DFT results

triclinic Zn2SiGeP3Sb (P1) was studied in optPBE-vdW, where its volume equals 22 Å³/atom.
Within DFT-r2SCAN, rhombohedral Ca3MgSc3Se8 (R-3m) is found to have a volume of 24 Å³/atom.
Cs2HgSe2 (C2/m) (-1.2% biaxial strain in the (001) plane) was studied in DFT-r2SCAN (remark: doubtful), where its volume equals 44 Å³/atom. Experimentally, unstrained Cs2HgSe2 (Pbam) has a volume of 39.83 Å³/atom (100 K, diffraction).
hexagonal YAlB4 (P6/mmm) was studied in DFT-r2SCAN, where its volume equals 10 Å³/atom.
Within r²SCAN+rVV10, orthorhombic Ca5Ge2Sb2 (Cmce) is found to have a volume of 29 Å³/atom.
tetragonal Zn2GeTe4 (I-42m) was studied in r²SCAN+rVV10, where its volume equals 30 Å³/atom.
Within DFT-r2SCAN, LiCoO2 (P63/mmc) is found to have a volume of 8 Å³/atom. As measured, LiCoO2 (R-3m) has a volume of 8.06 Å³/atom (diffraction).
tetragonal tricopper silicide (Cu3Si) (I4/mmm) (treated as non-magnetic) was studied in DFT-r2SCAN, where its volume equals 12 Å³/atom.
Within DFT-HSE06, tetragonal PdFeOTe (P4/nmm) (-1.5% strain applied along the [110] axis) (remark: doubtful: it relaxed to a cell whose proportions differ from the given one's by over 8%) is found to have a volume of 17 Å³/atom.
orthorhombic RaGdCuS3 (Cmcm) was studied in DFT-r2SCAN, where its volume equals 24 Å³/atom.
cubic Mg4RhAg3 (Im-3m) was studied in DFT-r2SCAN, where its volume equals 17 Å³/atom.
orthorhombic Sr4Cu3Si (Pmm2) was studied in DFT-r2SCAN, where its volume equals 28 Å³/atom.
rhombohedral ZnAlAsSe (R3m) was studied in DFT-PBEsol, where its volume equals 23 Å³/atom.
powellite (calcium molybdenum oxide) was studied in DFT-HSE06, where its volume equals 13 Å³/atom. Experiment gives CaMoO4 (I41/a) a volume of 12.98 Å³/atom (diffraction).
Within DFT-r2SCAN, trigonal Ba3PaRu2O9 (P-3m1) is found to have a volume of 14 Å³/atom.
tetragonal YRu4Sn6 (I-42m) was studied in DFT-PBEsol, where its volume equals 21 Å³/atom.
Within DFT-PBEsol, monoclinic Cd2HgSeTe2 (Cm) is found to have a volume of 32 Å³/atom.
MgScAl6 (P4/mmm) (-0.5% biaxial strain in the (001) plane) was studied in rev-vdW-DF2, where its volume equals 17 Å³/atom.
Within r²SCAN+rVV10, hexagonal PbAt2 (P6_3mc) is found to have a volume of 45 Å³/atom.
Y3Pt2Ge3 (Cmcm) was studied in DFT-r2SCAN, where its volume equals 20 Å³/atom.
Within DFT-HSE06, α-ThSi2-type LaGe2 (I41/amd) is found to have a volume of 24 Å³/atom.
Within DFT-PBEsol, trigonal Cu3Ru3Ir2 (P-3m1) (superlattice with 2/2 periodicity) is found to have a volume of 13 Å³/atom.
monoclinic La2O(CN2)2 (C2/c) was studied in r²SCAN+rVV10, where its volume equals 14 Å³/atom. As measured, La2O(CN2)2 (C2/c) has a volume of 13.86 Å³/atom (diffraction).
Within DFT-r2SCAN, rhombohedral RbZr5Ta2N8 (R-3m) is found to have a volume of 13 Å³/atom.
monoclinic Hf4Nb3C7 (C2/m) was studied in DFT-r2SCAN, where its volume equals 12 Å³/atom.
Within GAM, TaMnCoAl (F-43m) (+1.6% biaxial strain in the (110) plane) is found to have a volume of 13 Å³/atom.
Within r²SCAN+SOC, W3N (P6322) is found to have a volume of 13 Å³/atom.
La4Ge2Sb (I-42d) was studied in DFT-r2SCAN, where its volume equals 31 Å³/atom.
Within DFT-r2SCAN, rhombohedral BaPdPt2Ga4 (R-3m) is found to have a volume of 20 Å³/atom.
Within GFN1-xTB (tight binding), orthorhombic cobalt monosilicide (CoSi) (Pnma) (under biaxial strain of +1.2% in the (001) plane) (remark: doubtful: it relaxed to a cell whose proportions differ from the given one's by over 8%) is found to have a volume of 13 Å³/atom.
Within DFT-r2SCAN, orthorhombic SrLaAl3O7 (Cmm2) is found to have a volume of 14 Å³/atom.
corundum-type titanium sesquioxide (R-3c) was studied in DFT-HSE06, where its volume equals 11 Å³/atom. In experiments on it, the volume is 10.53 Å³/atom (diffraction).